compound & symmetry & system & theory & remark & result & experiment \\
\hline
double perovskite Ca$_{2}$MgIrO$_{6}$ & - & - & DFT (r2SCAN) & - & net magnetic moment 0.00 μB per atom & - \\
Rb$_{6}$HgO$_{2}$ & P-31m & - & r2SCAN+rVV10 & - & states at the Fermi level 0.43 per eV per atom & - \\
SrCa2FeH8 & P-3m1 & 57Fe Mössbauer spectrum & DFT (r2SCAN) & - & isomer shift against α-iron (Fe) -0.01 mm/s; quadrupole splitting (Fe) 0.33 mm/s; field gradient Vzz (Fe) 1.97 ×10²¹ V/m²; field gradient's asymmetry (Fe) 0.00 & - \\
Li$_{2}$CuPdF$_{6}$ & P1 & - & r2SCAN shifted to the HSE06 gap & - & refractive index at long wavelengths 1.62; electronic permittivity 2.61; refractive index at 589 nm 1.65; birefringence at long wavelengths 0.050; birefringence at 589 nm 0.058; Abbe number 24 & - \\
Fe2PtNi & R-3m & (11-20) surface, 6.5 Å film & HSE12s & - & work function 4.06 eV & - \\
SrCuZn$_{2}$ & R-3m & - & DFT (r2SCAN) & - & interband ε2 (0.5 eV) 36; interband ε2 (0.75 eV) 26; interband ε2 (1 eV) 18; interband ε2 (1.25 eV) 9.0; interband ε2 (1.5 eV) 7.7; interband ε2 (2 eV) 7.6 & - \\
Zn2GaPN4 & I-4 & - & MACE-MPA-0 (machine-learned potential) & - & formation energy -0.46 eV per atom & - \\
ScInGaO2 & R-3m & - & DFT (r2SCAN) & - & formation energy -2.13 eV per atom & - \\
C$_{8}$H$_{17}$B$_{10}$NO & P2$_{1}$ & - & r2SCAN+rVV10 & - & electron density of states mass 7.4 m_e; effective density of conduction states at 300 K 5e+20 per cm³; distance to the next conduction band 0.14 eV; hole mass 41 m_e; hole density of states mass 14 m_e; effective density of valence states at 300 K 1.3e+21 per cm³ & - \\
NbIrGa & P-62m & - & DFT (r2SCAN) & - & shear modulus 104 GPa; Young's modulus 272 GPa; Poisson ratio 0.30; density 12.7 g/cm³; hydrostatic bulk modulus 227 GPa; universal anisotropy index 0.07 & - \\
BaMg$_{2}$P$_{2}$(0001) (P-3m1)/lead titanate (110) (Pm-3m) heterojunction & - & - & r2SCAN+rVV10 with HSE06 band edges & - & valence offset (film less substrate) 1.35 eV; conduction offset (film less substrate) 0.40 eV & - \\
ScZr$_{4}$N & C2/c & - & DFT (r2SCAN) & - & states at the Fermi level per eV per atom of its element (Sc 3d) 1.25; states at the Fermi level per eV per atom of its element (Zr 4d) 0.90; states at the Fermi level per eV per atom of its element (N 2p) 0.13 & - \\
Rb2Y2SnO6 & C2/m & - & DFT (r2SCAN) & - & energy above hull 54 meV/atom; cohesive energy 5.40 eV/atom; density 4.80 g/cm³; formation energy with spin-orbit coupling -2.662 eV/atom & - \\
PuSb & P4/mmm & - & optB86b-vdW & - & density of states within about 0.2 eV of the Fermi level 2.431 states/eV per atom; mean Fermi velocity 1.336 10⁵ m/s; spin polarisation near the Fermi level 80.48 %; largest spin moment on one atom 5.462 μB & PuSb (NaCl type, Fm-3m): ordered moment 0.75 μB (for Pu, ferromagnetic phase) \\
InGa$_{2}$BSb$_{3}$P & Cm & (010) in-plane biaxial strain of -1% & r2SCAN+D3(BJ)-ATM & - & calculated band gap 0.00 eV & - \\
VMo4Rh5 & Pmmm & - & DFT (r2SCAN) & - & reflectance (450 nm) 67 %; reflectance (550 nm) 66 %; reflectance (633 nm) 67 %; reflectance (650 nm) 67 % & - \\
YSc2Pd4Ga & R-3m & - & DFT (r2SCAN) & - & permittivity at 633 nm (ε1) -5.1; permittivity at 633 nm (ε2) 11 & - \\
PrMoO$_{4}$Br & P-1 & - & DFT (r2SCAN) & - & electron density of states mass 1.4 m_e; effective density of conduction states at 300 K 4.2e+19 per cm³; distance to the next conduction band 0.28 eV; hole mass 1.9 m_e; hole density of states mass 6.0 m_e; effective density of valence states at 300 K 3.7e+20 per cm³ & - \\
Hf4PdPt & P4/mmm & - & DFT (r2SCAN) & - & volume 19.3 Å³ per atom & - \\
Ag2Au2Zn & C2/c & - & DFT (r2SCAN) & - & states at the Fermi level per eV per atom of its element (Ag 4d) 0.043; states at the Fermi level per eV per atom of its element (Au 5d) 0.067; states at the Fermi level per eV per atom of its element (Zn 3d) 0.005 & - \\
Cu$_{2}$Ga$_{2}$Se$_{3}$S & C2 & - & vdW-DF3-opt2 & - & calculated band gap 0.23 eV & CuGaS0.5Se1.5 (alloy, I-42d): band gap 1.87 eV (experimental value quoted from Samanta) \\
Ta$_{3}$O$_{6}$N & Cm & nitrogen vacancy defect (VN), Wyck. 2a, frac. coords. 0.94 0 0.79, most defect-favoring growth limit & r2SCAN with HSE06 band edges & further charges may be stable; By its imaginary polar vibration the perfect crystal would distort at 0 K, and these numbers are for the undistorted form & formation energy with Fermi level in mid gap -1.04 eV & - \\
MgZn & Pnma & - & DFT (r2SCAN) & - & interband ε2 (0.5 eV) 56; interband ε2 (0.75 eV) 47; interband ε2 (1 eV) 47; interband ε2 (1.25 eV) 44; interband ε2 (1.5 eV) 41; interband ε2 (2 eV) 34 & - \\
CsSnSe$_{3}$ & P-1 & - & r2SCAN+rVV10 with HSE06 band edges & - & n type limit below conduction band -0.15 eV & - \\
CsNaBi & P-1 & - & r2SCAN+rVV10 shifted to the HSE06 gap & - & refractive index at 589 nm (at 8° from a) 2.56; refractive index at 589 nm (at 41° from c) 2.83; refractive index at 589 nm (at 47° from b) 3.45 & - \\
monoclinic zirconium oxide & P2$_{1}$/c & complex of a scandium atom occupying a zirconium lattice site and a gallium atom occupying a zirconium lattice site (ScZr–GaZr) & PBE0 & - & binding energy (positive if they attract) (Ga_Zr(-1) + Sc_Zr(-1) → Ga_Zr–Sc_Zr(-2)) -0.09 eV & - \\
chalcopyrite silver aluminum diselenide & - & aluminum vacancy defect (VAl) & r2SCAN with HSE06 band edges & - & transition level above valence band (-2/-3) 1.73 eV; transition level below conduction band (-2/-3) 0.58 eV & - \\
ZrRu on diamond(110) & - & - & DFT (r2SCAN) & - & interface energy 3.53 J/m² & - \\
Cs$_{6}$TaNbSe$_{8}$ & P-43m & - & DFT (r2SCAN) & - & hole mass (harmonic mean over directions) 1.685 m_e; median energy of the optical transitions 5.846 eV & - \\
Sr4Mn3O8Cl2 & I4/mmm & - & r2SCAN+U shifted to the HSE06 gap & - & calculated onset above band gap 0.74 eV; onset of direct absorption at 10 per μm 2.91 eV; direct absorption at 589 nm 0.12 per μm; efficiency of an ideal solar cell 0.5 μm thick by direct absorption 11.5 % & - \\
Rh$_{3}$Cu$_{7}$ & C2/m & - & BEEF-vdW & - & density of states within about 0.2 eV of the Fermi level 0.915 states/eV per atom & - \\
FeSn$_{2}$ (iron distannide) & C2/m & - & DFT (r2SCAN) & - & nearest neighbours (Fe–Fe) 2.43 Å; nearest neighbours (Fe–Sn) 2.64 Å & - \\